DFT results

r²SCAN run on Sr₄ZrTi₃O₁₂ (space group P4/mmm) finished: atomic volume = 12.6 Å^3/atom
r²SCAN run on CuV₃O₈ (space group P1̄), at 300 K finished: κL = 7.0 W m⁻¹ K⁻¹, lattice thermal conductivity without isotope scattering = 7.0 W m⁻¹ K⁻¹, lattice thermal conductivity κL for 100 nm grains = 4.8 W m⁻¹ K⁻¹, lattice thermal diffusivity = 2.9 mm²/s, ρc_v = 2.43 MJ/(m³ K), heat-capacity-weighted phonon–phonon linewidth in per cent of frequency = 2.3
r²SCAN+rVV10 run on C₁₀H₁₆F₆N₁₀O₂Si (space group P1̄) finished: atomic volume = 8.9 Å^3/atom; vs experiment: volume 9.43 Å³/atom (295 K, diffraction)
r²SCAN run on Sr₃PtSn₃ (space group C2/m) finished: atomic volume = 30.3 Å^3/atom
r²SCAN+rVV10 run on Cd₅Te₄Se (space group P3m1), at 300 K finished: frequency at 50% cumulative lattice thermal conductivity for 100 nm grains = 32 cm-1, frequency at 90% cumulative lattice thermal conductivity for 100 nm grains = 86 cm-1
GGA-PBEsol run on CrTiCN (space group R3m), at 7.5 GPa finished: atomic volume = 8.7 Å^3/atom
r²SCAN run on ScZr₄Ti (space group C2/c) finished: ρλ along the worst axis = 40.1 ×10⁻¹⁶ Ω m²
r²SCAN+rVV10 run on BaGdCuSe2S (space group Cmcm) finished: EFG tensor eigenvalue Vzz for Ba = -1.42 ×10²¹ V/m², EFG asymmetry parameter η at the Ba site = 0.13, magnitude of e²qQ/h at the Ba site = 8.11 MHz, highest NQR transition frequency for Ba = 4.06 MHz, EFG tensor eigenvalue Vzz for Gd = -3.66 ×10²¹ V/m², EFG asymmetry parameter η at the Gd site = 0.63
r²SCAN run on PbCd₃S₄ (space group Pm) (remark: doubtful: two programs disagree under PBEsol) finished: computed band gap = 1.36 eV
HSE06 + spin-orbit coupling run on Zr₂Pd₂InBi (space group I4̄2d) finished: intrinsic conductivity per unit relaxation time (σ/τ) at T = 300 K = 6.4e-05 ×10¹⁸ per Ω m s, intrinsic conductivity per unit relaxation time (σ/τ) at T = 600 K = 0.045 ×10¹⁸ per Ω m s, intrinsic conductivity per unit relaxation time (σ/τ) at T = 900 K = 0.51 ×10¹⁸ per Ω m s
r²SCAN run on Zr₂Nb₂Au (space group I4/mmm) finished: EFG tensor eigenvalue Vzz for Zr = 1.29 ×10²¹ V/m², EFG asymmetry parameter η at the Zr site = 0.00, magnitude of e²qQ/h at the Zr site = 5.47 MHz, highest NQR transition frequency for Zr = 1.64 MHz, EFG tensor eigenvalue Vzz for Nb = 6.16 ×10²¹ V/m², EFG asymmetry parameter η at the Nb site = 0.00
r²SCAN+U+rVV10 run on TlFe₂PdCl₈ (space group C2/m) finished: mean Bader basin volume V_Bader of Tl = 32.0 Å^3, mean Bader basin volume V_Bader of Fe = 11.1 Å^3, mean Bader basin volume V_Bader of Pd = 20.8 Å^3, mean Bader basin volume V_Bader of Cl = 29.5 Å^3
r²SCAN run on Cu₂HgSiSe₄ (space group Pmn2₁) finished: computed band gap = 0.30 eV
HSE06 + spin-orbit coupling run on In₃AsTeSe₂ (space group Cm), hole-type charge carriers finished: highest power factor normalised by the relaxation time at 300 K = 9.7 ×10¹⁰ W/(m K² s), highest power factor normalised by the relaxation time at 600 K = 19 ×10¹⁰ W/(m K² s), highest power factor normalised by the relaxation time at 900 K = 24 ×10¹⁰ W/(m K² s)
r²SCAN run on Ba₃P₆O₆N₈ (space group P3̄) finished: band gap pressure coefficient = 27.0 meV/GPa, computed V(dE_g/dV) = -2.50 eV, computed V(∂Eg^dir/∂V) = -4.02 eV, bulk modulus −V(∂P/∂V) = 92.5 GPa
r²SCAN run on Ba₃Ni(CN)₃ (space group P6₃/m) finished: mean Bader basin volume V_Bader of Ba = 30.6 Å^3, mean Bader basin volume V_Bader of Ni = 21.1 Å^3, mean Bader basin volume V_Bader of C = 12.0 Å^3, mean Bader basin volume V_Bader of N = 19.9 Å^3
HSE run on CaV₂O₆ (space group C2/c) finished: atomic volume = 16.2 Å^3/atom
r²SCAN run on MgPdF₆ (space group P3̄1c) finished: ΔE(VB1–VB2) = 0.06 eV
r²SCAN run on CaCu₂ (space group P6/mmm) finished: EFG tensor eigenvalue Vzz for Ca = -1.28 ×10²¹ V/m², EFG asymmetry parameter η at the Ca site = 0.00, magnitude of e²qQ/h at the Ca site = 1.26 MHz, highest NQR transition frequency for Ca = 0.271 MHz, EFG tensor eigenvalue Vzz for Cu = 3.83 ×10²¹ V/m², EFG asymmetry parameter η at the Cu site = 0.00
r²SCAN with HSE06 band edges run on calcium disilicide/4H-SiC (0001) Schottky junction (remark: this method failed its lab check) finished: Schottky barrier Φn = 1.09 eV, Schottky barrier Φp = 2.05 eV
r²SCAN+rVV10 run on Cs₂Ba₃I₈ (space group C2/m) finished: EFG tensor eigenvalue Vzz for Cs = -1.86 ×10²¹ V/m², EFG asymmetry parameter η at the Cs site = 0.08, magnitude of e²qQ/h at the Cs site = 0.154 MHz, highest NQR transition frequency for Cs = 0.033 MHz
r²SCAN run on Na₂LiFe₃O₆ (space group C2/m) finished: atomic volume = 10.1 Å^3/atom
HSE run on BaCaSn₂O₆ (space group Pmn2₁) finished: electronic dielectric constant = 3.97, refractive index = 1.99, birefringence Δn = 0.007, sub-bandgap reflectance = 0.110, electronic dipole polarizability = 15.9 Å³ per formula unit
r²SCAN run on YBO2Se (space group Cmc21) finished: conduction-band density-of-states effective mass = 2.2 m0, Nc at 300 K = 8.4e+19 cm^-3, E_CB2 − E_CB1 = 0.00 eV, hole effective mass mh* = 0.81 m0, mh* (DOS) = 1.9 m0, valence-band effective DOS at 300 K = 6.5e+19 cm^-3
r²SCAN run on BaZn₃Sn₄O₁₂ (space group Im3̄), at 300 K finished: median mean free path of heat-carrying phonons = 27 nm, thermal-conductivity-weighted median phonon group velocity = 2.9 km s⁻¹, median heat-carrier lifetime = 7.9 ps
r²SCAN run on Ag3Zn3Ga (space group P-1) finished: Ga 4p electron count per atom (filled states) = 2.9, occupied Ga 4p band centre relative to EF = -3.67 eV
r²SCAN+rVV10 run on Nd4N2Te3 (space group Pnma) (remark: 4f levels left out) finished: E above hull = 0.0 meV atom⁻¹, density = 6.69 g cm⁻³, formation energy with SOC = -1.771 eV per atom
GGA-PBEsol run on VMn₃Ge₂C₂ (space group P3m1) finished: minimum optical phonon frequency ω_min at the Γ point (imaginary modes negative) = 101.7 cm-1
r²SCAN run on La₃MgGa₂ (space group P4/mmm) finished: ε′(633 nm) = -4.0, ε2 at 633 nm = 21
PBEsol+DMFT run on (100)-oriented SrLaNiO₄ surface (space group I4mm), 9.5 Å film finished: highest long-lived on-site d-electron moment in the paramagnetic (PM) phase = 1.121 μB, largest instantaneous d-shell moment m_inst = 1.488 μB
r²SCAN+rVV10 shifted to the HSE06 gap run on CuHgPaTe₃ (space group P2₁/m) finished: zero-frequency electronic refractive index = 3.47, electronic dielectric constant = 12.0, refractive index at 589 nm = 3.67, optical birefringence (λ → ∞) = 0.427, birefringence Δn at 589 nm = 0.280, direct absorption onset at α = 1 μm⁻¹ = 0.93 eV
r²SCAN+rVV10 run on La₆P₅Se (space group C2/m) finished: mean Bader basin volume V_Bader of La = 22.5 Å^3, mean Bader basin volume V_Bader of P = 32.9 Å^3, mean Bader basin volume V_Bader of Se = 33.1 Å^3